Computed values

crystal  symmetry  experiment  method  remark  result
Fr2ZrTe3O12  R-3m  -  HSE  -  calculated smallest valence-to-conduction band separation at the same k-point 3.94 eV; calculated band gap including spin-orbit coupling 3.46 eV; calculated direct gap E_g,dir with spin-orbit coupling included 3.91 eV
tetragonal ordered BaI0.5Cl1.5  No. 115  -  HSE  -  calculated smallest valence-to-conduction band separation at the same k-point 5.50 eV; calculated band gap including spin-orbit coupling 5.29 eV; calculated direct gap E_g,dir with spin-orbit coupling included 5.29 eV
SrZnPbAs2  R-3m  -  HSE  -  calculated smallest valence-to-conduction band separation at the same k-point 0.40 eV
monoclinic YGeTe3  No. 14  -  HSE  -  calculated smallest valence-to-conduction band separation at the same k-point 1.63 eV; calculated band gap including spin-orbit coupling 1.41 eV
orthorhombic BaMn2O3  No. 71  -  GW (G₀W₀@r²SCAN)  -  calculated smallest valence-to-conduction band separation at the same k-point 2.62 eV; calculated band gap including spin-orbit coupling 2.34 eV; Z_VBM 0.71; quasiparticle weight at the conduction band minimum 0.80
chrysoberyl (beryllium aluminium oxide)  -  band gap = 9.0 eV (chrysoberyl, single crystal)  GW (G₀W₀@r²SCAN)  -  calculated smallest valence-to-conduction band separation at the same k-point 9.98 eV; Z_VBM 0.83; quasiparticle weight at the conduction band minimum 0.87
monoclinic SrTbF5  No. 14  -  HSE  4f levels left out  calculated smallest valence-to-conduction band separation at the same k-point 9.52 eV; calculated band gap including spin-orbit coupling 9.51 eV
monoclinic C24H34O6  No. 5  -  HSE  -  calculated smallest valence-to-conduction band separation at the same k-point 4.87 eV; calculated band gap including spin-orbit coupling 4.82 eV
orthorhombic ZnPd3O7  No. 62  -  HSE  -  calculated smallest valence-to-conduction band separation at the same k-point 2.75 eV
monoclinic Rb3W2O8  No. 13  -  HSE  -  calculated smallest valence-to-conduction band separation at the same k-point 2.63 eV
rhombohedral Li4CuI5  No. 160  -  HSE  -  calculated smallest valence-to-conduction band separation at the same k-point 3.50 eV; calculated band gap including spin-orbit coupling 3.32 eV; calculated direct gap E_g,dir with spin-orbit coupling included 3.32 eV
orthorhombic C18H10FeN6Pd  No. 58  -  HSE  -  calculated smallest valence-to-conduction band separation at the same k-point 3.48 eV; calculated band gap including spin-orbit coupling 3.43 eV
orthorhombic C2H6ClN5  No. 19  -  r²SCAN+rVV10  -  calculated smallest valence-to-conduction band separation at the same k-point 4.67 eV
monoclinic Na2Zn2O3  No. 14  -  HSE  -  calculated smallest valence-to-conduction band separation at the same k-point 2.72 eV; calculated band gap including spin-orbit coupling 2.72 eV
tetragonal K2Ce(PO4)2  No. 141  K2Ce(PO4)2 (P21/c): band gap = 2.46 eV (optical absorption)  HSE  -  calculated smallest valence-to-conduction band separation at the same k-point 3.16 eV; calculated band gap including spin-orbit coupling 3.03 eV; calculated direct gap E_g,dir with spin-orbit coupling included 3.03 eV
Cs2URu3O12  R-3m  -  HSE  -  calculated smallest valence-to-conduction band separation at the same k-point 0.09 eV
monoclinic scandium orthotantalate  No. 15  -  HSE  -  calculated smallest valence-to-conduction band separation at the same k-point 5.57 eV; calculated band gap including spin-orbit coupling 5.43 eV; calculated direct gap E_g,dir with spin-orbit coupling included 5.57 eV
orthorhombic Rb2SnO2  No. 19  -  HSE  -  calculated smallest valence-to-conduction band separation at the same k-point 3.02 eV; calculated band gap including spin-orbit coupling 3.02 eV; calculated direct gap E_g,dir with spin-orbit coupling included 3.02 eV
monoclinic sulfur(VI) fluoride  No. 12  -  r²SCAN+rVV10  -  calculated smallest valence-to-conduction band separation at the same k-point 7.44 eV
TiGe2O6  C2/c  -  r²SCANh  -  calculated smallest valence-to-conduction band separation at the same k-point 4.90 eV; calculated band gap including spin-orbit coupling 4.83 eV; density ρ 4.18 g/cc; decomposition energy (negative if stable) 51 meV atom⁻¹
MnAs2Te4  C2/m  -  HSE  -  calculated smallest valence-to-conduction band separation at the same k-point 1.05 eV; calculated band gap including spin-orbit coupling 0.83 eV
monoclinic RbMgVI6  No. 5  -  r²SCAN+U+rVV10  -  calculated smallest valence-to-conduction band separation at the same k-point 1.02 eV; calculated band gap including spin-orbit coupling 0.77 eV
MnCmGe2O7  Cmme  -  HSE  -  calculated smallest valence-to-conduction band separation at the same k-point 3.43 eV; calculated band gap including spin-orbit coupling 2.69 eV
rhombohedral SrCoF6  No. 148  -  HSE  -  calculated smallest valence-to-conduction band separation at the same k-point 3.86 eV